orthorhombic Al3AsSb2 in Imm2, No. 44 was studied in DFT (LDA), where its lowest zone-centre optic mode frequency (negative when imaginary) equals 67.23 cm-1.

Within r2SCAN+rVV10, orthorhombic CrHfO5 (chromium hafnium oxide) in Pnma, No. 62 is found to have a formation energy from the elements of -2.56 eV atom⁻¹.

trigonal La3Al2CrO9 (lanthanum aluminum chromium oxide) in P-3m1, No. 164 was studied in r2SCAN+SOC, where its orbital magnetic moment of chromium with spins along the a axis equals -0.022 μ_B.

a-Ge27Te28Se45 was studied in r2SCAN+rVV10 (remark: a learned potential made the glass; this method failed its lab check; its conductivities tend to be low), where its 100 K thermal conductivity by the Allen-Feldman (AF) method equals 0.117 W/mK, its 150 K thermal conductivity by the Allen-Feldman (AF) method equals 0.123 W/mK, its 200 K thermal conductivity by the Allen-Feldman (AF) method equals 0.126 W/mK, its 250 K thermal conductivity by the Allen-Feldman (AF) method equals 0.128 W/mK, its 400 K thermal conductivity by the Allen-Feldman (AF) method equals 0.129 W/mK and its 500 K thermal conductivity by the Allen-Feldman (AF) method equals 0.130 W/mK.

Rb2Zn3AcF12 in R-3m was studied in DFT-r2SCAN, where its size of the Zn NMR quadrupolar coupling C_Q equals 5.96 MHz, its highest nuclear quadrupole resonance frequency of zinc equals 1.77 MHz, its actinium electric field gradient (V_zz) equals 31.1 ×10²¹ V/m² and its Ac quadrupolar asymmetry parameter η_Q equals 0.00.

Within DFT-HSE06, monoclinic SnBiSe3 (tin bismuth selenide) in P21/m, No. 11 is found to have a D(E) averaged from about 0.2 eV below to about 0.2 eV above E_F of 0.308 states/eV per atom.

Within r2SCAN+rVV10, monoclinic HfZr2S6 (hafnium zirconium sulfide) in C2/m, No. 12 is found to have a formation energy from the elements of -1.80 eV atom⁻¹.

alpha-LiIO3 (at 300 kelvin) was studied in DFT-r2SCAN, where its κ_L along a equals 2.2 W/mK, its lattice thermal conductivity κ_l in the b direction equals 2.2 W/mK and its lattice thermal conductivity along the c axis equals 2.5 W/mK. In the lab, it shows a thermal conductivity of 1.27 W/(m K) (in the basal plane, 298 K) and a thermal conductivity of 0.65 W/(m K) (along c, 298 K).

monoclinic intermetallic Fe3Al in P2/m, No. 10 was studied in DFT-r2SCAN, where its plasma energy equals 5.67 eV, its RMS Fermi velocity equals 5.89 ×10⁵ m/s, its λ × ρ_0 equals 10.5 ×10⁻¹⁶ Ω m², its lowest free-carrier plasma energy equals 5.39 eV, its maximum Drude plasma frequency equals 5.82 eV and its ρλ along the most favorable axis equals 9.56 ×10⁻¹⁶ Ω m².

tetragonal Sr3PtO4 (strontium platinum oxide) in I4/mmm, No. 139 (cell parameters taken from Ba3PtO4) was studied in DFT-PBEsol, where its lowest zone-centre optic mode frequency (negative when imaginary) equals -113.9 cm-1.

Within r2SCAN+rVV10, tetragonal MgGeSb2(110) surface in I-42d, No. 122 (Sb-terminated, with MgGe beneath, from the bulk band edges) is found to have a conduction band minimum below the vacuum level of 4.06 eV.

Within r2SCAN shifted to the HSE06 gap, trigonal CaBiSbO6 in P-31c, No. 163 is found to have a refractive index for 589 nm light polarised normal to the c axis of 2.02 and an index of refraction for c-polarized light (589 nm) of 1.92.

cubic SrS (strontium sulfide) in Pm-3m, No. 221 was studied in DFT-r2SCAN, where its energy above the ground-state hull equals 302 meV atom⁻¹, its energy of cohesion equals 4.54 eV atom⁻¹ and its crystallographic density D_x equals 4.08 g/cc. In experiments on SrS (Fm-3m), the cohesive energy is 218.4 kcal/mol. In experiments on SrS (NaCl type, Fm-3m), the density is 3.7 g/cm³.

cubic Gd2Ti2O7 (gadolinium titanium oxide) in Fd-3m, No. 227 was studied in DFT-r2SCAN, where its site-averaged Gd spin moment (incl. induced contributions) equals 7 μ_B.

Within DFT-r2SCAN, Cs3La2YO6 in C2/m is found to have an energy above the ground-state hull of 9 meV atom⁻¹, an energy of cohesion of 5.41 eV atom⁻¹ and a crystallographic density D_x of 5.88 g/cc.

Within DFT-PBEsol, tetragonal Sc3O4Br in P4/mmm, No. 123 (remark: doubtful) is found to have a hole eff. mass (directional harmonic avg.) of 0.929 m₀.

trigonal WNb2S2Se4 in P3m1, No. 156 was studied in rVV10, where its lowest zone-centre optic mode frequency (negative when imaginary) equals 21.54 cm-1.

Within DFT-r2SCAN, delafossite CuRhO2 in R-3m is found to have a bulk elastic modulus of 184 GPa.

monoclinic intermetallic Ca3Au4In2 in C2/m, No. 12 was studied in DFT-r2SCAN, where its Ca 3d contribution to N(E_F) in states per eV per Ca atom equals 0.42, its Au 5d contribution to N(E_F) in states per eV per Au atom equals 0.073, its In 5s contribution to N(E_F) in states per eV per In atom equals 0.055 and its In 5p contribution to N(E_F) in states per eV per In atom equals 0.96.

Within r2SCAN+SOC, electrons in Y3CuGeS7 in P63 is found to have a thermopower at 900 K for a doping level of 1e+18 cm⁻³ of -709 uV/K, a thermopower at 900 K for a doping level of 1e+19 cm⁻³ of -511 uV/K, a thermopower at 900 K for a doping level of 1e+20 cm⁻³ of -315 uV/K and a thermopower at 900 K for a doping level of 1e+21 cm⁻³ of -125 uV/K.

orthorhombic TlZnVF6 (thallium zinc vanadium fluoride) in Imma, No. 74 was studied in r2SCAN+U, where its energy above the ground-state hull equals 14 meV atom⁻¹, its crystallographic density D_x equals 5.19 g/cc and its formation energy with SOC equals -2.717 eV atom⁻¹.

trigonal Cs2TeO3 in P321, No. 150 was studied in r2SCAN+rVV10 and r2SCAN, where its elastic stiffness C11 equals 39.9 GPa, its elastic stiffness C12 equals 22.0 GPa, its elastic stiffness C13 equals 13.9 GPa, its elastic stiffness C33 equals 37.3 GPa, its elastic stiffness C44 equals 6.3 GPa and its elastic stiffness C14 equals -2.4 GPa.

amorphous Fe73Al18Ta9 was studied in DFT-r2SCAN (remark: a learned potential made the glass; some cells are partly ordered), where its mass density ρ_m equals 7.95 g/cc.

Within DFT-r2SCAN, monoclinic Ca2SiO4 in C2/c, No. 15 is found to have an average partial charge on calcium by Bader partitioning of 1.61 e, an average partial charge on silicon by Bader partitioning of 3.30 e and an average partial charge on oxygen by Bader partitioning of -1.63 e.